Measurements on FeAgS2 (I-42d, Z = 4, diffraction) yield a cell volume V of 330 Å³. Measurements on Y3Al5O12 (garnet, Ia-3d, 160 atoms per cell, 298 K) yield a cell volume V of 1730 Å³. Measurements on CrSb (hexagonal NiAs-type, P63/mmc, Z = 2, single crystal, X-ray diffraction) yield a cell volume V of 80 Å³. Measurements on K2LaP2S7 (P21/c, 48 atoms per cell, 169 K, diffraction) yield a cell volume V of 1230 Å³. Measurements on YBi2IO4 (P4/mmm, 8 atoms per cell, diffraction) yield a cell volume V of 145 Å³. Measurements on BaY2PdO5 (P4/mbm, 18 atoms per cell, diffraction) yield a cell volume V of 248 Å³. Measurements on Mn2C7S2O7 (P212121, 72 atoms per cell, 100 K, diffraction) yield a cell volume V of 1150 Å³. Measurements on Mg3Bi2 (hexagonal, P-3m1, 5 atoms per cell) yield a cell volume V of 140 Å³.